Simulation summary

Compound	Space group	Case	Functional	Remark	Result	expt.
polar orthorhombic HfO<sub>2</sub>	No. 29	-	r2SCAN	-	cell volume per atom 11.0 Å^3/atom	HfO2 (P21/c): volume = 11.53 Å³/atom (diffraction)
L21 Ag2DyIn	-	-	r2SCAN	-	TCR at 300 K 0.34 % per K; specific electrical resistance at 77 K 4.5 uOhm cm; lowest 8 nm nanowire resistivity among the three axes at 300 K 36 uOhm cm; current-weighted MFP at 300 K 8.4 nm; Drude relaxation time at 300 K 9.8 fs; electronic thermal conductivity κ<sub>e</sub> at 300 K estimated using the Wiedemann-Franz law 36 W/(m·K)	-
GaP(110)/Dy<sub>2</sub>O<sub>3</sub>(110) interface	-	-	r2SCAN+rVV10 with HSE06 band edges	4f levels left out	valence-band edge of GaP above that of Dy<sub>2</sub>O<sub>3</sub> 2.93 eV; conduction-band edge of GaP above that of Dy<sub>2</sub>O<sub>3</sub> -0.35 eV	-
MgRh<sub>2</sub>SnO<sub>6</sub>	No. 146	at 300 K	r2SCAN	-	50% thermal conductivity accumulation frequency 75 cm⁻¹; 90% thermal conductivity accumulation frequency 145 cm⁻¹	-